Task: estimate the r²SCAN result for NbVNi6 (space group No. 25).
Answer: computed band gap 0.0 eV

Q: What does r2SCAN+rVV10 give for CaAg(001) [Cmcm] on top of BAs(110) [F-43m] (remark: this method failed a lab check: work of separation)?
A: The work of separation is 1.61 J/m².

Q: What does r²SCAN give for Sr5YZn6 (space group No. 65)?
A: The absorption of a small sphere in water (400 to 700 nm) is 29 μm²/μm³ and the absorption of a small sphere in water (700 to 1350 nm) is 7.8 μm²/μm³.

Task: estimate the r²SCAN result for ZnWO4 (space group P2/c).
Answer: Frohlich coupling (hole) 3.0 and Frohlich coupling (electron) 2.6

Q: What does r2SCAN+U give for Cu2Zn3(AsO4)3 (space group No. 2)?
A: The energy of formation is -1.4 eV per atom.

Q: What does r²SCAN give for La2Pd2Si (space group No. 15)?
A: The nearest neighbours (Pd–Si) is 2.65 Å and the nearest neighbours (La–Pd) is 2.98 Å.

Task: estimate the HSE06 result for an isolated sheet of CoPtSe4 (space group No. 10) (1 layer) (remark: doubtful: it includes the strain energy of another functional's geometry).
Answer: energy of formation -0.3 eV per atom

Task: estimate the r²SCAN result for the (0001) surface of Ba2Ca2Zn3As3F5 (space group R-3m).
Answer: surface ionization energy 2.3 eV

Q: What does r2SCAN+rVV10 give for Tl3InO3 (space group No. 11)?
A: The energy above hull is 0.0 meV/atom, the cohesive energy is 3.74 eV/atom, the density is 9.87 g/cm³ and the formation energy with spin-orbit coupling is -1.074 eV/atom.

Task: estimate the r²SCAN result for Mo2CuAl5 (space group No. 123).
Answer: density 5.59 g/cm³, cohesive energy 4.45 eV/atom and states at Fermi level 0.10 per eV per atom

Task: estimate the r2SCAN, at 300 K with vibrations result for Zr4GaC2 (space group No. 63).
Answer: volume at 300 K with vibrations by r2SCAN 16.62 Å³ per atom

Task: estimate the r2SCAN+rVV10 result for TlGdS2 (space group No. 194).
Answer: sizes of spin moments (with spin-orbit coupling, Gd) 6.94 μB

Task: estimate the r²SCAN result for Pd9PtSn2 (space group No. 123).
Answer: colour CIELAB (L*) 83, colour CIELAB (a*) 2, colour CIELAB (b*) 3 and colour CIELAB (C*) 3

Task: estimate the r2SCAN+rVV10 result for Cs2Tl2SnBr6 (space group No. 12).
Answer: field gradient Vzz (Cs) 4.79 ×10²¹ V/m², field gradient's asymmetry (Cs) 1, quadrupole coupling size (Cs) 0.397 MHz, highest NQR line (Cs) 0.076 MHz, field gradient Vzz (Tl) 5.97 ×10²¹ V/m² and field gradient's asymmetry (Tl) 0.02

Task: estimate the r2SCAN with HSE06 band edges result for RuTi on Al2O3 (remark: a learned potential made the glass; doubtful).
Answer: hole barrier 4.40 eV

Q: What does r2SCAN+rVV10 with HSE06 band edges give for Nb on the Hf site (NbHf) in CsAgHfTe3 (space group No. 11) (in the growth that favours it most)?
A: The formation energy with Fermi level in mid gap is 0.55 eV.

Task: estimate the r2SCAN+U result for a random solid solution of BiFe0.625Al0.375O3 (space group No. 161).
Answer: mixing energy 12.5 meV/atom, interaction parameter 0.266 eV per shared site, density 8.33 g/cm³ and volume above Vegard's law 0.5 %

Q: What does Stillinger-Weber (force field) give for Hg4ZnS5 (space group No. 119) (+1% uniaxial strain along [100], other dimensions held)?
A: The lowest optical phonon at the zone centre (negative if imaginary) is 32.31 cm⁻¹.

In the lab, BaCN2 (tetragonal, I4/mcm) shows a bulk modulus of 69 GPa (powder, 300 K, high-pressure synchrotron X-ray diffraction in diamond anvil cell).
Q: What does PBEsol give for BaCN2 (space group No. 166)?
A: The bulk modulus is 53 GPa.

Task: estimate the r2SCAN+rVV10 result for Al(100) [Fm-3m] on top of Y2Si2O7(110) [C2/m] (remark: this method failed a lab check: work of separation).
Answer: work of separation 0.826 J/m²

Task: estimate the r²SCAN result for MgAg2SnSe4 (space group No. 111) (remark: without LO-TO splitting).
Answer: top optical phonon 286 cm⁻¹

Q: What does r2SCAN+rVV10 with HSE06 band edges give for Si on the N site (SiN) in C11H10Cu2I2N2S (space group No. 2) (site 2i at 0.13 0.42 0.38, in equilibrium with the phases into which the crystal would decompose)?
A: The formation energy with Fermi level in mid gap is 3.14 eV.

Task: estimate the r2SCAN+rVV10 with HSE06 band edges result for HfGeTe4(010) [Cmc21] on a SrTiO3(110) [Pm-3m] substrate.
Answer: valence offset (film less substrate) 2.32 eV and conduction offset (film less substrate) -0.364 eV

Q: What does r²SCAN give for Nb4SiC3 MAX phase?
A: The colour CIELAB (L*) is 79, the colour CIELAB (a*) is 0.00, the colour CIELAB (b*) is 1 and the colour CIELAB (C*) is 1.